Within r²SCAN+rVV10, C19H12CoN4O4 [No. 9] is found to have a B_0 of 20 GPa.

Within r²SCAN, ThSiSe [I4/mmm] is found to have a B_0 of 95 GPa.

CuCa2Ge3 [No. 191] was studied in r²SCAN, where its B_0 equals 63 GPa.

ordered AlP0.5As0.5 [No. 122] was studied in PET-MAD-S 1.6 (machine-learned potential), where its B_0 equals 73 GPa.

Within PBEsol, Zn2C [No. 225] is found to have a B_0 of 148 GPa.

Within r²SCAN+U, MgMo2O5 [Cmcm] is found to have a B_0 of 167 GPa.

Zn2NaKP2 [No. 99] was studied in PET-OMat-S (machine-learned potential), where its B_0 equals 24 GPa.

Within r²SCAN, Ba2B4Se13 [No. 14] is found to have a B_0 of 22 GPa.

Within vdW-DF2, Ba2HFI2 [No. 115] is found to have a B_0 of 26 GPa.

Within r²SCAN, SnNa4 [No. 87] is found to have a B_0 of 16 GPa.

Within PET-OMat-S (machine-learned potential), IrNb9 [No. 12] is found to have a B_0 of 191 GPa.

Nb7As4 [No. 12] was studied in r²SCAN, where its B_0 equals 190 GPa.

Within SCAN, tongbaite (chrome carbide) is found to have a B_0 of 244 GPa. In the lab, Cr3C2 (Pnma) shows a bulk modulus of 319 GPa (polycrystal, ultrasonic interferometry).

Within r²SCAN, ReC [P-6m2] is found to have a B_0 of 435 GPa.

Within r²SCAN, Pd9Te8 [Fm-3m] is found to have a B_0 of 73 GPa.

Sn3CaSrO8 [No. 8] was studied in PBEsol, where its B_0 equals 111 GPa.

Mo5W2V [No. 139] was studied in PET-OMat-S (machine-learned potential), where its B_0 equals 254 GPa.

Ti8MgO16 [No. 1] was studied in r²SCAN+U, where its B_0 equals 166 GPa.

BeHgS2 [No. 8] was studied in r²SCAN, where its B_0 equals 74 GPa.

Ga2Au2Ba [No. 139] was studied in HSE12, where its B_0 equals 56 GPa.

ordered InI0.5Br0.5 [No. 12] was studied in PET-OMAD-S+D3(BJ) (machine-learned potential), where its B_0 equals 24 GPa.

ordered LaTe0.25S0.75 [No. 194] was studied in r²SCAN+rVV10, where its B_0 equals 79 GPa.

Within r²SCAN, YCuGe [P63/mmc] is found to have a B_0 of 96 GPa.

c-silicon was studied in GFN1-xTB (tight binding), where its B_0 equals 84 GPa. In experiments on it, the bulk modulus is 97.88 GPa (diamond).

Ag3MgSr2 [No. 8] was studied in r²SCAN, where its B_0 equals 39 GPa.

C8H18N2O4 [P-1] was studied in r²SCAN+rVV10, where its B_0 equals 17 GPa.

Al2ScSi2 [No. 164] was studied in LDA, where its B_0 equals 90 GPa.

Within r²SCAN, InCu2Dy [No. 225] is found to have a B_0 of 97 GPa.

MgCa2O3 [No. 164] was studied in r²SCAN, where its B_0 equals 129 GPa.

Li9Al13Cr6O30 [P2/m] was studied in r²SCAN+U, where its B_0 equals 160 GPa.

Al2Ge2O7 [C2/m] was studied in SevenNet-0 (machine-learned potential), where its B_0 equals 167 GPa.

Ca5Sr4Ba3 [No. 2] was studied in r²SCAN, where its B_0 equals 11 GPa.